First-principles data

crystal, symmetry, system, theory, average linear CTE at 300 K [×10⁻⁶ K⁻¹], Grüneisen constant γ at 300 K, C_p at 300 K [J/(mol K)], entropy at 298.15 K [J/(mol K)], observed
NaYS2, R-3m, -, DFT (PBEsol), 17.38, 1.417, 94.88, 121.72, -
BeHgS2, P-4m2, -, PET-OMAD-S (machine-learned potential), 7.490, 0.897, 85.60, 115.80, -
zinc-blende BP, F-43m, -, PET-OMAD-S (machine-learned potential), 2.840, 0.626, 30.26, 21.36, "linear thermal expansion coefficient 3.2 10⁻⁶/K (zinc blende, 300 K, single-crystal XRD plus neutron powder diffraction), heat capacity 30.25 J/(mol K) (zincblende, 298.15 K), standard entropy 27 J/(mol K)"
rocksalt PbTe, Fm-3m, 2 GPa, PET-OMAD-S (machine-learned potential), 10.05, 1.209, 49.82, 106.88, "PbTe (Fm-3m) at ambient pressure: standard entropy 110 J/(mol K) (298 K); PbTe (cubic, Fm-3m) at ambient pressure: linear thermal expansion coefficient 19.8 10⁻⁶/K (300 K); PbTe (rocksalt, Fm-3m) at ambient pressure: Grüneisen parameter 2.03 (temperature-independent value, diffraction), heat capacity 50.2 J/(mol K) (300 K)"
LiCu3, Pm-3m, -, DFT (PBEsol), 17.50, 1.756, 92.20, 113.68, -
ordered K0.25Na0.75Br, Pm-3m, -, DFT (PBEsol), 44.15, 1.839, 52.36, 92.20, -
B1 KCl, -, -, DFT (PBEsol), 36.51, 1.566, 51.02, 82.34, "linear thermal expansion coefficient 35 10⁻⁶/K (NaCl structure, 300 K, X-ray), Grüneisen parameter 1.45 (halite), heat capacity 51.3 J/(mol K) (298 K), standard entropy 19.73 cal/(mol K) (sylvite, 298 K)"
MgO, Fm-3m, -, DFT (PBEsol), 10.73, 1.571, 37.70, 27.38, "linear thermal expansion coefficient 13.5 10⁻⁶/K (approximate), Grüneisen parameter 1.54 (NaCl structure, thermodynamic), heat capacity 37 J/(mol K), standard entropy 6.44 cal/(mol K) (periclase, 298 K)"
Ta, Im-3m, -, DFT (PBEsol), 6.793, 1.807, 25.44, 41.21, "linear thermal expansion coefficient 6.5 10⁻⁶/K (bcc, 293 K), Grüneisen parameter 1.7 (298 K), heat capacity 25.3 J/(mol K) (293 K), standard entropy 9.9 cal/(mol K) (298 K)"
B2 PdIn, -, -, DFT (PBEsol), 17.02, 2.955, 51.36, 88.76, -
half-Heusler HfNiSn, F-43m, -, DFT (PBEsol), 7.898, 1.563, 71.46, 99.03, -
rocksalt KBr, Fm-3m, -, DFT (PBEsol), 40.24, 1.616, 51.92, 96.42, "linear thermal expansion coefficient 43 10⁻⁶/K (cubic, single crystal), Grüneisen parameter 1.49 (283 K), heat capacity 52.3 J/(mol K) (298 K), standard entropy 95.9 J/(mol K) (298.15 K, evaluated compilation)"